{"formula": "SrInAsO(10-10) slab", "sg": "P63mc", "case": "terminated by a half-occupied layer of In2O2, with SrAs beneath, from the bulk band edges", "xc": "r2SCAN meta-GGA", "surface electron affinity χ [eV]": 2.69}
{"formula": "Sc2CrN3", "sg": "P-3m1", "xc": "the RPA on formation and cohesion (on r²SCAN's orbitals)", "RPA formation energy [eV/atom]": -1.62, "E_coh (RPA) [eV/atom]": 5.92}
{"formula": "magnesite (magnesium carbonate)", "case": "Cu interstitial defect, in the growth that favours it most", "xc": "r²SCAN with HSE06 band edges", "remark": "further charges may be stable", "defect formation energy at the valence band maximum (q = +1) [eV]": 0.68, "defect formation energy at the valence band maximum (q = 0) [eV]": 6.02, "defect formation energy at the valence band maximum (q = -1) [eV]": 11.71}
{"formula": "Mn4SSe3", "sg": "Amm2", "case": "on the lattice of Zn4SSe3", "xc": "DFT (PBEsol)", "N(E) within ~0.2 eV of EF [states/eV per atom]": 0.700, "electron spin polarization in an energy window around EF [%]": -26.36, "largest single-site spin moment (m_max) [Bohr magnetons]": 4.049}
{"formula": "La3V2N6", "sg": "I4/mmm", "xc": "r2SCAN meta-GGA", "rms vibrational amplitude of lanthanum in the c direction at 298 K [angstrom]": 0.063, "La RMS displacement ⊥ c at 298 K [angstrom]": 0.066, "rms vibrational amplitude of vanadium in the c direction at 298 K [angstrom]": 0.057, "V RMS displacement ⊥ c at 298 K [angstrom]": 0.063, "rms vibrational amplitude of nitrogen in the c direction at 298 K [angstrom]": 0.077, "N RMS displacement ⊥ c at 298 K [angstrom]": 0.077}
{"formula": "LaIrPdGa2", "sg": "P4/nmm", "xc": "r2SCAN meta-GGA", "Re εr at 633 nm wavelength": -3.4, "imaginary part of the dielectric function at 633 nm": 15}
{"formula": "Sr2ZnO3", "sg": "Pnma", "case": "Zn interstitial", "xc": "r²SCAN with HSE06 band edges", "remark": "further charges may be stable", "(2+/+) CTL above the VBM [eV]": 3.31, "(2+/+) CTL below the CBM [eV]": 0.99, "(+/0) CTL above the VBM [eV]": 3.64, "(+/0) CTL below the CBM [eV]": 0.66}
{"formula": "ZrSi on InGaAs2(110)", "xc": "r2SCAN meta-GGA", "interfacial energy γ [J m⁻²]": 0.74}
{"formula": "bismuth orthoniobate", "sg": "C2", "xc": "r2SCAN meta-GGA", "energy above hull (E_hull) [meV per atom]": 105, "atomization energy per atom [eV/atom]": 5.55, "crystallographic density Dx [g cm⁻³]": 6.55, "formation energy per atom including spin-orbit coupling [eV/atom]": -2.117, "measured": "BiNbO4 (phase not stated): density = 7.297 g/cm³ (from XRD lattice parameters)"}
{"formula": "C12H14AgN3O3S", "sg": "Pc", "xc": "r²SCAN+rVV10", "energy above hull (E_hull) [meV per atom]": 204, "atomization energy per atom [eV/atom]": 4.76, "crystallographic density Dx [g cm⁻³]": 2.02}
{"formula": "film of RbLaS2(10-14) [R-3m] on Si3Ge(110) [P-4m2] [diamond structure (100)], fit 2", "xc": "r²SCAN+rVV10 with HSE06 band edges", "band offset VBM(RbLaS2) − VBM(Si3Ge) [eV]": -2.17, "band offset CBM(RbLaS2) − CBM(Si3Ge) [eV]": 0.430}
{"formula": "La2Zn2O5", "sg": "Pnma", "case": "F on O's site, site 8d at 0.21 0.52 0.29, in the growth that favours it most", "xc": "r²SCAN with HSE06 band edges", "ΔHf (EF = E_VBM + Eg/2) [eV]": 0.72}
{"formula": "zircon-type lutetium vanadate", "sg": "I41/amd", "xc": "r2SCAN meta-GGA", "K0 [GPa]": 151, "measured": "bulk modulus = 147 GPa (powder, high-pressure X-ray diffraction in methanol-ethanol)"}
{"formula": "YMn2PbSi", "sg": "I4mm", "xc": "MACE-MPA-0 (machine-learned potential)", "remark": "not the ground state", "elastic stiffness coefficient c44 [GPa]": 59.82, "Hill-averaged Poisson ratio": 0.246}
{"formula": "stannite-type CZGSe", "case": "+0.75% biaxial strain in the (110) plane", "xc": "HSE06 hybrid DFT", "volume per atom [Å³ per atom]": 22.3, "measured": "unstrained Cu2ZnGeSe4 (I-42m): volume = 21.73 Å³/atom (diffraction)"}
{"formula": "Zr3NbTe8", "sg": "R-3m", "xc": "r2SCAN meta-GGA", "N(E) within ~0.4 eV of EF [states/eV per atom]": 0.418}
{"formula": "LiBaMoN3", "sg": "Cmcm", "xc": "HSE06 hybrid DFT", "computed electronic band gap [eV]": 1.41}
{"formula": "TlAuBr6", "sg": "P-1", "xc": "r²SCAN+rVV10", "effective mass of electrons at an angle of 5° to [01−1] [m_e]": 0.41, "effective mass of electrons at an angle of 7° to [111] [m_e]": 1.5, "effective electron mass at 22° to the a* axis [m_e]": 9.0}
{"formula": "GaAl4N2As3", "sg": "R3m", "xc": "HSE06 hybrid DFT", "computed electronic band gap [eV]": 0.00}
{"formula": "Mg2NiCd", "sg": "Fm-3m", "xc": "SCAN", "volume per atom [Å³ per atom]": 16.6}
{"formula": "ordered Ba0.5Sr0.5Ir", "sg": "Amm2", "xc": "r2SCAN meta-GGA", "ρλ product along the least favorable axis [×10⁻¹⁶ Ω m²]": 48.1}
{"formula": "FeNi6Rh", "sg": "P-6m2", "xc": "r2SCAN meta-GGA", "shear modulus of elasticity [GPa]": 84.2, "elastic modulus [GPa]": 224, "Poisson's coefficient ν": 0.33, "crystallographic density Dx [g cm⁻³]": 9.46, "bulk modulus [GPa]": 216, "universal anisotropy index A^U": 0.40}
{"formula": "Cu2Zn3(AsO4)4", "sg": "P1", "xc": "r²SCAN+U", "crystallographic density Dx [g cm⁻³]": 4.71, "energy above the convex hull of competing phases [meV per atom]": 114}
{"formula": "HfTe", "sg": "P-6m2", "xc": "r2SCAN meta-GGA", "R(450 nm) [%]": 46, "R(550 nm) [%]": 43, "R(633 nm) [%]": 46, "R(650 nm) [%]": 46}
{"formula": "GeSi3", "sg": "P-4m2", "case": "N on Ge's site, in the growth that favours it most", "xc": "r²SCAN with HSE06 band edges", "defect formation energy at the valence band maximum (q = +1) [eV]": 3.35, "defect formation energy at the valence band maximum (q = 0) [eV]": 3.58, "defect formation energy at the valence band maximum (q = -1) [eV]": 4.40}
{"formula": "SrMnAl9", "sg": "P63/mmc", "xc": "r2SCAN meta-GGA", "maximum spin moment within an atomic sphere [Bohr magnetons]": 1.89}
{"formula": "Zr8O2N3", "sg": "C2/m", "xc": "r²SCAN with the coupling to phonons", "electronic specific heat coefficient γ calculated with r2SCAN [mJ/(mol K²)]": 22.55}
{"formula": "AgScV2O7", "sg": "C2", "xc": "GW (G0W0 from r²SCAN)", "computed smallest direct band-gap energy Eg,dir [eV]": 3.89, "spectral weight of the quasiparticle peak at the VBM": 0.72, "renormalisation factor Z at the conduction-band minimum": 0.73, "computed band-gap energy (incl. SOC) [eV]": 3.63, "computed direct band gap with SOC [eV]": 3.82}
{"formula": "ilmenite-type sodium manganese trichloride(10-11) slab", "case": "16.2 Å film", "xc": "r2SCAN meta-GGA", "magnetization M [μ_B/atom]": 1.00}
{"formula": "strontium copper borate(101) slab", "sg": "I-42m", "case": "O-terminated, with Cu beneath, from the bulk band edges", "xc": "r2SCAN meta-GGA", "valence band maximum below the vacuum level [eV]": 5.19}
{"formula": "disilicon dinitride oxide", "sg": "Cmc21", "case": "C substitutional on O, in the growth that favours it most", "xc": "r²SCAN with HSE06 band edges", "ΔHf (EF = E_VBM + Eg/2) [eV]": 3.83}
{"formula": "ordered Zr0.5Ti0.5Te2", "sg": "C2/m", "xc": "rVV10", "volume per atom [Å³ per atom]": 29.7}